{"formula": "BiInTe2", "sg": "R-3m", "xc": "HSE", "volume [Å³/atom]": 33.7}
{"formula": "KNiCrF6", "sg": "P2/m", "xc": "r²SCAN+U+rVV10", "volume [Å³/atom]": 13.2}
{"formula": "CrB-type ScSi", "sg": "Cmcm", "xc": "GGA-PBEsol", "volume [Å³/atom]": 17.7}
{"formula": "Rb3AuO2", "sg": "P42/mnm", "xc": "r²SCAN+rVV10", "volume [Å³/atom]": 24.6}
{"formula": "merenskyite (PdTe2)", "xc": "r²SCAN", "volume [Å³/atom]": 25.1, "lab value": "volume = 23.90 Å³/atom (113 K, diffraction)"}
{"formula": "sodalite-type Ca4Al6O13", "xc": "r²SCAN", "volume [Å³/atom]": 14.8, "lab value": "volume = 15.12 Å³/atom (diffraction)"}
{"formula": "ordered AlSb0.75P0.25", "sg": "P-43m", "xc": "DFT-LDA", "volume [Å³/atom]": 26.1}
{"formula": "ScWC2", "sg": "P6_3/mmc", "xc": "GGA-PBEsol", "volume [Å³/atom]": 10.9}
{"formula": "Cs2Ag2Cd", "sg": "R-3m", "xc": "r²SCAN", "volume [Å³/atom]": 48.0}
{"formula": "ordered Ge0.25Si0.75", "sg": "P3m1", "xc": "SCAN", "volume [Å³/atom]": 20.6}
{"formula": "ZnF2", "sg": "Fm-3m", "xc": "r²SCAN+U", "volume [Å³/atom]": 10.3, "lab value": "ZnF2 (P42/mnm): volume = 11.56 Å³/atom (diffraction)"}
{"formula": "Ti3Nb4Sn", "sg": "Im-3m", "xc": "GGA-PBE", "volume [Å³/atom]": 18.1}